DFT results

Task: estimate the DFT-r2SCAN result for KBaBi (F-43m).
Answer: volume per atom 49 A^3/atom

When unstrained Al4C3 (R-3m) is measured, the volume is 11.42 Å³/atom (diffraction).
Q: What does MACE-MPA-0 (machine-learned potential) give for rhombohedral Al4C3 (R-3m) (+1% biaxial strain in the (0001) plane)?
A: The volume per atom is 12 A^3/atom.

Q: What does DFT-PBEsol give for Cd2HgSe3 (No. 119)?
A: The volume per atom is 29 A^3/atom.

Experiment gives ZrCl3 (C2/m) a volume of 40.84 Å³/atom (diffraction).
Q: What does r²SCAN+rVV10 give for zirconium trichloride (No. 193)?
A: The volume per atom is 26 A^3/atom.

Experimentally, MgRh (Pm-3m) has a volume of 14.88 Å³/atom (diffraction).
Task: estimate the MS2 result for B2 MgRh.
Answer: volume per atom 15 A^3/atom

Experimentally, unstrained BaCu2Se2 (I4/mmm) has a volume of 21.52 Å³/atom (diffraction).
Task: estimate the DFT-PBEsol result for BaCu2Se2 (No. 139) ((001) in-plane biaxial strain of -1.5%).
Answer: volume per atom 20 A^3/atom

Task: estimate the r²SCAN+rVV10 result for double perovskite LiBa2ReO6 (No. 225).
Answer: volume per atom 13 A^3/atom

In the lab, LiAuI4 (P21/c) shows a volume of 33.09 Å³/atom (diffraction).
Q: What does r²SCAN+rVV10 give for LiAuI4 (No. 15)?
A: The volume per atom is 35 A^3/atom.

Task: estimate the DFT-r2SCAN result for RbAuTe2 (No. 127).
Answer: volume per atom 36 A^3/atom

Task: estimate the DFT-PBEsol result for B2AlN3 (No. 156).
Answer: volume per atom 7 A^3/atom

When CaH2 (Pnma) is measured, the volume is 11.98 Å³/atom (diffraction).
Task: estimate the PET-OMAD-S (machine-learned potential) result for calcium hydride (No. 225).
Answer: volume per atom 13 A^3/atom

Task: estimate the DFT-PBE result for RbFeCl3 (No. 44).
Answer: volume per atom 27 A^3/atom